DFT results

Within r²SCAN, LaScCu2As4 (P4mm) is found to have a ħω_p of 5.01 eV, an RMS Fermi velocity of 9.48 ×10⁵ m/s, a λ × ρ0 of 20.8 ×10⁻¹⁶ Ω m², a minimum plasma frequency of 1.13 eV, a largest intraband plasma frequency of 6.09 eV and a resistivity–mean free path product along the best axis of 14.2 ×10⁻¹⁶ Ω m².
Within vdW-DF-cx, defect chalcopyrite ZnGa2S4 (I-4) is found to have a ΔHf of -0.8 eV/atom.
Experimentally, LaWN3 (R3c) has a smallest direct gap of 2.2 eV (powder). LaWN3 (P21/m) was studied in DD-RSH-CAM, where its theoretical lowest direct band-gap energy E_dir equals 3.027 eV.
monoclinic TaTe2 (20-1) deposited on hexagonal Ru (10-11) was studied in r²SCAN+rVV10, where its ideal work of separation equals 1.90 J m-2, its minimum distance across the interface d_min equals 2.56 angstrom and its contact potential difference Φ(film) − Φ(substrate) equals -0.0710 eV.
Within PET-OMat-S (machine-learned potential), Cr4AlGa (P4/mmm) (1 + 1 superlattice) is found to have a modulus of rigidity (Hill average) of 90.34 GPa, an E_Hill of 214.3 GPa, a VRH Poisson's ratio of 0.186, an isotropic aggregate VP of 5.918 km s⁻¹, a speed of sound (shear waves, polycrystal) of 3.674 km s⁻¹ and a θD from the mean sound velocity of 518.2 K.
Within HSE, a substitutional Li impurity at the Cd site in CdSnF6 (R-3) (remark: further charges may be stable) is found to have a (0/1−) level relative to the valence band maximum of 0.76 eV and a (0/1−) level's depth below the conduction band minimum of 5.49 eV.
Within r²SCAN, TiRuP (Pnma) is found to have a Fermi-level DOS projected onto Ti 3d orbitals (per eV per Ti atom) of 1.12, a Fermi-level DOS projected onto Ru 4d orbitals (per eV per Ru atom) of 0.76 and a Fermi-level DOS projected onto P 3p orbitals (per eV per P atom) of 0.14.
In the lab, HfPtSi (Pnma) shows a volume of 15.91 Å³/atom (diffraction). HfPtSi (Pnma) was studied in GGA-PBEsol, where its average volume per atom equals 16 A^3/atom.
melt-quenched amorphous Ge-Se-Sb (39 at.% Se and 11 at.% Sb, balance Ge) was studied in r²SCAN+rVV10 (remark: a learned potential made the glass; this method failed its lab check; its conductivities tend to be low), where its Allen–Feldman thermal conductivity κAF at T = 100 K equals 0.181 W/(m K), its Allen–Feldman thermal conductivity κAF at T = 150 K equals 0.194 W/(m K), its Allen–Feldman thermal conductivity κAF at T = 200 K equals 0.200 W/(m K), its Allen–Feldman thermal conductivity κAF at T = 250 K equals 0.203 W/(m K), its Allen–Feldman thermal conductivity κAF at T = 400 K equals 0.206 W/(m K) and its Allen–Feldman thermal conductivity κAF at T = 500 K equals 0.207 W/(m K).
BaC2O4 (P-1) was studied in r²SCAN, where its energy offset between the first and second valence bands equals 0.17 eV.
EuPdGa3 (Cmcm) was studied in r²SCAN+U, where its asymptotic Curie temperature equals -41 K.
Within r²SCAN+rVV10 shifted to the HSE06 gap, CuIn5Se8 (P-42m) is found to have a static refractive index n(0) of 2.74, an electronic dielectric constant of 7.51, a 589 nm refractive index of 2.97, a birefringence in the long-wavelength limit of 0.080, a double refraction for 589 nm light of 0.178 and an optical absorption edge at 1 μm⁻¹ (direct transitions only) of 1.16 eV.
La2ZrFe9 (R-3m) was studied in r²SCAN, where its nearest-neighbour Fe–Fe distance equals 2.46 angstrom, its dNN(Zr–Fe) equals 2.94 angstrom and its dNN(La–Fe) equals 3.00 angstrom.
PbCdSn4S6 (P2/m) (at a pressure of 6 GPa) was studied in r²SCAN, where its lattice parameter a equals 6.957 angstrom, its lattice constant b equals 3.989 angstrom, its c equals 9.642 angstrom, its mass per unit volume equals 6.123 g/cm3, its mean distance to the closest neighbouring atom equals 2.771 angstrom and its shortest S–neighbor distance in the first coordination shell equals 2.726 angstrom.
Within r²SCAN+U, CeMn2GaO6 (R3) is found to have a hull distance of 153 meV/atom and a mass per unit volume of 6.08 g/cm3.
NiPdCl6 (P-31c) was studied in r²SCAN+U+rVV10, where its avg. Bader vol. (Ni) equals 10.0 Å^3, its avg. Bader vol. (Pd) equals 12.5 Å^3 and its avg. Bader vol. (Cl) equals 25.4 Å^3.
Within PBEsol with the coupling to phonons, NbNi5Cu2 (I4/mmm) is found to have a Sommerfeld constant γ of 7.31 mJ/(mol K²).
Within r²SCAN+rVV10, POF (P21) (remark: without LO-TO splitting) is found to have a highest-frequency Γ mode without LO–TO splitting of 927 cm⁻¹.
Within r²SCAN+rVV10 with HSE06 band edges, a substitutional I impurity at the Se site in Mg2P2Se6 (R-3) (under the most favorable growth conditions for the defect) is found to have a ΔHf (EF = E_VBM + Eg/2) of 1.95 eV.
Within r²SCAN with HSE06 band edges, RhBi2 on diamond(001) (remark: this method failed its lab check) is found to have an n-SBH of 4.30 eV and a p-SBH of 0.99 eV.
LaNpO4 (R-3m) was studied in r²SCAN+U (remark: the magnetic order is undecided), where its max. atomic moment equals 1.83 μB, its saturation magnetisation μ_0M_s equals 0.28 T and its FM stabilisation energy against the most favourable competing order equals 0.0 meV per magnetic atom.
MgTiNi (P4/nmm) was studied in r²SCAN, where its average volume per atom equals 16 A^3/atom.
In experiments on CsHg(NO3)Cl2 (P63/mmc), the band gap is 3.1 eV. Within GW (G₀W₀@r²SCAN), CsHg(NO3)Cl2 (P63/mmc) is found to have a theoretical lowest direct bandgap of 6.07 eV, a Z factor at the valence band edge of 0.76, a quasiparticle weight at the conduction band minimum of 0.84, a theoretical electronic band gap Eg with SOC included of 6.07 eV and a theoretical lowest direct bandgap including spin-orbit interaction of 6.07 eV.
Ti3TaN (Pm-3m) was studied in r²SCAN, where its theoretical band gap equals 0.0 eV.
Within r²SCAN, La3Ni3Ga (Cmcm) is found to have a ΔHf of -0.4 eV/atom.
Within r²SCAN, KAmO2(CO3) (P63/mmc) is found to have an average volume per atom of 14 A^3/atom.
Within r²SCAN+rVV10 with HSE06 band edges, the 3C-Ag (100)/cubic BaZrO3 (100) contact (remark: this method failed a lab check: a barrier's change between two metals on one substrate) is found to have an n-SBH of 1.31 eV and a p-SBH of 3.37 eV.
CePdAl (P-62m) was studied in r²SCAN, where its ΔHf equals -0.8 eV/atom.
Within r²SCAN, La4YN5 (I4) is found to have a C16 of 22.2 GPa.
Within r²SCAN, CdAlAsSe (Pca21) is found to have a shear modulus of 27 GPa and a Young's modulus E of 70 GPa.
Within r²SCAN, Ga3Sn5 (P4/mmm) is found to have an average volume per atom of 24 A^3/atom.
Within GGA-PBEsol, V2GeO6 (C2/m) (spin-restricted) is found to have a theoretical band gap of 0.0 eV.